Calculated properties

[r²SCAN] Ta5Ru in C2/m, No. 12, under uniaxial strain of +3% in the [010] direction, other dimensions fixed: computed bandgap = 0.00 eV
[r²SCAN] hexagonal RbZnF3 in P63/mmc: stiffness matrix element C11 = 108 GPa, stiffness matrix element C12 = 44.6 GPa, stiffness matrix element C13 = 45.8 GPa, stiffness matrix element C33 = 123 GPa, stiffness matrix element C44 = 28.9 GPa
[r²SCAN] SrCaInN in Cmcm, No. 63: D(EF) = 0.28 per eV per atom
[r²SCAN+rVV10] Y3In2Te6 in C2/m, No. 12: ε′(633 nm) = 11, imaginary part of the dielectric function at 633 nm = 3.2
[r²SCAN] Y3Au4Sn2Si2 in Immm, No. 71: n(Y 4d) per atom summed over filled states = 2.1, occupied Y 4d band center relative to the Fermi level = -2.82 eV, n(Au 5d) per atom summed over filled states = 9.6, occupied Au 5d band center relative to the Fermi level = -5.57 eV, n(Sn 5s) per atom summed over filled states = 1.5, occupied Sn 5s band center relative to the Fermi level = -8.05 eV
[r²SCAN] Rh5SnSi in P4/mmm, No. 123: ε2 at 0.5 eV excluding the intraband (Drude) term = 89, ε2 at 0.75 eV excluding the intraband (Drude) term = 75, ε2 at 1 eV excluding the intraband (Drude) term = 57, ε2 at 1.25 eV excluding the intraband (Drude) term = 37, ε2 at 1.5 eV excluding the intraband (Drude) term = 24, ε2 at 2 eV excluding the intraband (Drude) term = 22
[r²SCAN] Mg3TiRh4 in R-3m, No. 166: mean Mg Bader volume = 5.1 Å3, mean Ti Bader volume = 9.4 Å3, mean Rh Bader volume = 23.1 Å3
[r²SCAN] Sc3MgO in Pm, No. 6: stiffness matrix element C11 = 122 GPa, stiffness matrix element C12 = 21.6 GPa, stiffness matrix element C13 = 42.2 GPa, stiffness matrix element C22 = 114 GPa, stiffness matrix element C23 = 37.1 GPa, stiffness matrix element C33 = 132 GPa
[r²SCAN+rVV10] Tl2MgGeSe4 in I-42m, No. 121: ∂Eg/∂p = -90.2 meV/GPa, computed band-gap deformation potential dE_g/d ln V = 2.88 eV, computed V(∂Eg^dir/∂V) = 2.88 eV, bulk modulus B = 31.9 GPa
[r²SCAN] Ti2CuH2 (100) in I4/mmm, No. 139, t_film = 6.2 Å: geometric slab thickness excluding atomic radii = 5.278 Å, shortest interatomic distance d_min = 1.834 Å
[HSE06 with spin–orbit coupling] half-Heusler ScPdSb in F-43m, holes: Seebeck coefficient at 900 K and a carrier concentration of 1e+18 cm⁻³ = 63 uV/K, Seebeck coefficient at 900 K and a carrier concentration of 1e+19 cm⁻³ = 155 uV/K, Seebeck coefficient at 900 K and a carrier concentration of 1e+20 cm⁻³ = 192 uV/K, Seebeck coefficient at 900 K and a carrier concentration of 1e+21 cm⁻³ = 75 uV/K
[r²SCAN] Sr3Rh6Bi5 in Pmmn, No. 59: n(Rh 4d) per atom summed over filled states = 8.6, occupied Rh 4d band center relative to the Fermi level = -2.22 eV, n(Bi 6s) per atom summed over filled states = 1.7, occupied Bi 6s band center relative to the Fermi level = -11.48 eV, n(Bi 6p) per atom summed over filled states = 3.5, occupied Bi 6p band center relative to the Fermi level = -3.34 eV
[optB86b-vdW] HfTi3N in Amm2, No. 38: density of states within about 0.4 eV of the Fermi energy = 0.940 states/eV per atom
[r²SCAN] Ti3Zn2 in I4/mmm: G-modulus = 36.4 GPa, modulus of elasticity in tension = 98.5 GPa, Poisson coefficient = 0.35, density = 5.78 g/cm³, bulk modulus B = 105 GPa, universal anisotropic index = 32
[DD-RSH-CAM] Th3P4-type trihafnium tetranitride, O_N: (0/1+) CTL above the VBM = 1.87 eV, (0/1+) CTL below the CBM = 0.00 eV
[GAM] ordered InAs0.8Sb0.2 in R3m, No. 160: volume = 32.5 Å3/atom
[r²SCAN] Cs2Ti(IO3)6 in R-3, No. 148: square root of the c-axis mean-square displacement (MSD) of O at 298 K = 0.141 Å, rms thermal displacement of O atoms normal to the c axis at 298 K = 0.140 Å
[r²SCAN] LaPt2AlSi in P4/nmm: ε′(633 nm) = -3.6, imaginary part of the dielectric function at 633 nm = 9.9
[r²SCAN+rVV10] yttrium sesquitelluride in Fddd, No. 70: maximum phonon frequency = 202 cm-1, frequency of the uppermost LO branch as q → 0 = 202 cm-1, first moment of the normalized phonon density of states = 112 cm-1, ΘD from the first moment of the phonon DOS = 216 K, largest phonon DOS gap = 0 cm-1, zero-point energy = 20.9 meV atom⁻¹
[RPA+ on r²SCAN's orbitals] diamond-cubic germanium, migration of the carbon interstitial, neutral charge state, unpaired electrons: 2: ΔEm for three-dimensional migration = 0.54 eV
[r²SCAN] Hf3Mn2Ru in Cmmm: n(Hf 5d) per atom summed over filled states = 3.1, occupied Hf 5d band center relative to the Fermi level = -2.34 eV, n(Mn 3d) per atom summed over filled states = 5.9, occupied Mn 3d band center relative to the Fermi level = -1.79 eV, n(Ru 4d) per atom summed over filled states = 7.4, occupied Ru 4d band center relative to the Fermi level = -2.69 eV
[r²SCAN shifted to the HSE06 gap with spin–orbit coupling] Rb5NpO6 in C2/m: long-wavelength refractive index = 1.79, electronic contribution to the dielectric constant = 3.20, n(589 nm) = 1.83, long-wavelength birefringence = 0.016, optical birefringence at 589 nm = 0.018, Abbe number = 22
[BEEF-vdW] KScTe2 in P6_3/mmc, No. 194: average electron effective mass = 0.75 mₑ
[r²SCAN] CePdIn2 in Cmcm, No. 63: net magnetization = 0.16 T, spin polarisation P(EF) = -1 % [expt.: saturation moment per atom = 0.4 μB (powder, 4.2 K, Faraday balance)]